compound	unit-cell volume (experimental)
Cs2NaGdCl6 (Fm-3m, Z = 4, X-ray powder diffraction)	1257 Å³, or 31.42 Å³ per atom
BeAl2O4 (Pnma, Z = 4, diffraction)	228 Å³, or 8.14 Å³ per atom
LiEu4(BN2)3 (cubic, Im-3m, 28 atoms per cell)	409.4 Å³, or 14.62 Å³ per atom
TaN (P-6m2, Z = 1, diffraction)	21.55 Å³, or 10.78 Å³ per atom
Zn4B6SO12 (I-43m, Z = 2, 140 K, diffraction)	445.1 Å³, or 9.68 Å³ per atom
Eu4Ti3O10 (Sr4Ti3O10 type, I4/mmm, 34 atoms per cell)	427.4 Å³, or 12.57 Å³ per atom
BaAgBi (P63/mmc, Z = 2, 293 K, diffraction)	193 Å³, or 32.17 Å³ per atom
SiO2 (quartz, P3121, 9 atoms per cell)	113.1 Å³, or 12.57 Å³ per atom
NdTl3 (Pm-3m, Z = 1, diffraction)	106.3 Å³, or 26.57 Å³ per atom
H8C3N2O (P21212, Z = 2, 150 K, diffraction)	245.5 Å³, or 8.77 Å³ per atom
Tb2B2C3 (Cmmm, Z = 2, single crystal, single-crystal X-ray diffraction)	171.5 Å³, or 12.25 Å³ per atom
CdGeP2 (chalcopyrite, I-42d, Z = 4, single crystal, X-ray diffraction)	354.4 Å³, or 22.15 Å³ per atom
Cr3GaN (cubic, Pm-3m, Z = 1)	57.87 Å³, or 11.57 Å³ per atom
KV(SO4)2 (R-3, hexagonal axes, Z = 3, single crystal, 143 K)	466.1 Å³, or 12.95 Å³ per atom
Ca10P6SeO24 (P-3, Z = 1, diffraction)	534.7 Å³, or 13.04 Å³ per atom
Ba3Al2Cu2F16 (P21, 46 atoms per cell, diffraction)	621.3 Å³, or 13.51 Å³ per atom
Zn4(BO2)6O (sodalite type, I-43m, 46 atoms per cell)	416.1 Å³, or 9.05 Å³ per atom
Cr2F5 (C2/c, 28 atoms per cell, diffraction)	359.8 Å³, or 12.85 Å³ per atom
UCo (Ba UCo type, I213, Z = 8)	257.3 Å³, or 16.08 Å³ per atom
MnH6C2O6 (P21/c, 60 atoms per cell, diffraction)	605.7 Å³, or 10.10 Å³ per atom
NaNdSi6O15 (Cmm2, Z = 4, diffraction)	1624 Å³, or 17.65 Å³ per atom
H15IrPtN5Cl5 (Pnma, Z = 4, 294 K, diffraction)	1271 Å³, or 11.76 Å³ per atom
Ca3Cu3As4O16 (P21/c, 52 atoms per cell, diffraction)	669.2 Å³, or 12.87 Å³ per atom
LiMn2O4 (Fd-3m, 56 atoms per cell, diffraction)	559.1 Å³, or 9.98 Å³ per atom
MgB2 (AlB2 type, P6/mmm, Z = 1)	29.19 Å³, or 9.73 Å³ per atom
CaKFe4As4 (1144 type, tetragonal, P4/mmm, 10 atoms per cell)	191.6 Å³, or 19.16 Å³ per atom
Pt3Sc (ordered Cu3Au type, Pm-3m, 4 atoms per cell)	62.01 Å³, or 15.50 Å³ per atom
KCa2Nb3O10 (P21/m, 64 atoms per cell, diffraction)	886.2 Å³, or 13.85 Å³ per atom
MoB2 (C32, P6/mmm, Z = 1)	25.05 Å³, or 8.35 Å³ per atom
Th (fcc, Fm-3m, 4 atoms per cell, 298 K)	131.6 Å³, or 32.91 Å³ per atom
TiS (P-6m2, Z = 1, powder)	30.04 Å³, or 15.02 Å³ per atom
C8H4F3O3S (P-1, Z = 2, 100 K, diffraction)	430.9 Å³, or 11.34 Å³ per atom